| crystal | symmetry | system | experimental value | functional | result |
|---|---|---|---|---|---|
| YSc3O8 | Cm | - | - | PBEsol | polycrystalline shear modulus in the Voigt-Reuss-Hill approximation 80.15 GPa; Hill-averaged Young's modulus 209.1 GPa; Poisson's ratio ν_H in the Hill approximation 0.304; longitudinal sound velocity v_l (polycrystalline) 8.014 km/s; transverse wave speed c_T in a polycrystalline solid 4.249 km/s |
| Ir2CoNiAl4 | P4/mmm | - | - | MACE-MPA-0 (machine-learned potential) | polycrystalline shear modulus in the Voigt-Reuss-Hill approximation 101.1 GPa; Hill-averaged Young's modulus 262.0 GPa; elastic constant C11 362.9 GPa; elastic constant C12 113.3 GPa; elastic constant C13 164.7 GPa; elastic constant C33 311.9 GPa |
| CsMgTlF4 | I4mm, no. 107 | - | - | PET-MAD-S 1.6 (machine-learned potential) | polycrystalline shear modulus in the Voigt-Reuss-Hill approximation 12.53 GPa; Hill-averaged Young's modulus 33.79 GPa; elastic constant C11 79.61 GPa; elastic constant C12 30.31 GPa; elastic constant C13 20.01 GPa; elastic constant C33 48.16 GPa |
| CaLa3Al8 | P3m1 | - | - | PET-MAD-S 1.6 (machine-learned potential) | polycrystalline shear modulus in the Voigt-Reuss-Hill approximation 34.69 GPa; Hill-averaged Young's modulus 85.99 GPa; elastic constant C11 102.1 GPa; elastic constant C12 30.07 GPa; elastic constant C13 37.92 GPa; elastic constant C33 80.34 GPa |
| Lu3Zn2Ga | P4/mmm | - | - | PET-OMat-S (machine-learned potential) | polycrystalline shear modulus in the Voigt-Reuss-Hill approximation 32.57 GPa; Hill-averaged Young's modulus 83.70 GPa; elastic constant C11 84.46 GPa; elastic constant C12 53.85 GPa; elastic constant C13 55.11 GPa; elastic constant C33 86.48 GPa |
| MoMnCoGa | F-43m, no. 216 | - | - | MACE-MPA-0 (machine-learned potential) | polycrystalline shear modulus in the Voigt-Reuss-Hill approximation 62.85 GPa; Hill-averaged Young's modulus 169.4 GPa; elastic constant C11 219.7 GPa; elastic constant C12 167.5 GPa; elastic constant C44 111.5 GPa; highest zone-center phonon frequency of the computed cell 227.6 cm^-1 |
| Nb3W3Mo2 | Immm, no. 71 | - | - | PET-OMat-S (machine-learned potential) | polycrystalline shear modulus in the Voigt-Reuss-Hill approximation 84.30 GPa; Hill-averaged Young's modulus 226.2 GPa; Poisson's ratio ν_H in the Hill approximation 0.342; longitudinal sound velocity v_l (polycrystalline) 5.263 km/s; transverse wave speed c_T in a polycrystalline solid 2.579 km/s; θ_D from elastic constants 337.1 K |
| Zr2SnC | P6_3/mmc, no. 194 | cell parameters taken from Zr2GeC | unstrained Zr2SnC (P63/mmc): Young's modulus = 178 GPa | MACE-MPA-0 (machine-learned potential) | polycrystalline shear modulus in the Voigt-Reuss-Hill approximation 107.4 GPa; Hill-averaged Young's modulus 281.4 GPa; elastic constant C11 348.0 GPa; elastic constant C12 174.4 GPa; elastic constant C13 194.3 GPa; elastic constant C33 411.9 GPa |
| La2Sn2O5Se2 | I4/mmm, no. 139 | - | - | MACE-MPA-0+D3(BJ) (machine-learned potential) | polycrystalline shear modulus in the Voigt-Reuss-Hill approximation 40.82 GPa; Hill-averaged Young's modulus 104.9 GPa; elastic constant C11 147.7 GPa; elastic constant C12 40.85 GPa; elastic constant C13 58.06 GPa; elastic constant C33 123.8 GPa |
| ordered Ta0.25Nb0.75Zn3 | P-6m2, no. 187 | - | - | SevenNet-l3i5 (machine-learned potential) | polycrystalline shear modulus in the Voigt-Reuss-Hill approximation 10.47 GPa; Hill-averaged Young's modulus 30.18 GPa; elastic constant C11 100.2 GPa; elastic constant C12 96.50 GPa; elastic constant C13 58.17 GPa; elastic constant C33 141.8 GPa |
| Cd3HgZn3S7 | R3m, no. 160 | - | - | Stillinger-Weber (force field) | polycrystalline shear modulus in the Voigt-Reuss-Hill approximation 36.10 GPa; Hill-averaged Young's modulus 93.90 GPa; elastic constant C11 134.5 GPa; elastic constant C12 52.71 GPa; elastic constant C13 49.90 GPa; elastic constant C33 131.9 GPa |
| Ga2GeSe | I-42d, no. 122 | - | - | PET-OMAD-S (machine-learned potential) | polycrystalline shear modulus in the Voigt-Reuss-Hill approximation 27.65 GPa; Hill-averaged Young's modulus 70.95 GPa; elastic constant C11 78.69 GPa; elastic constant C12 44.13 GPa; elastic constant C13 41.06 GPa; elastic constant C33 80.62 GPa |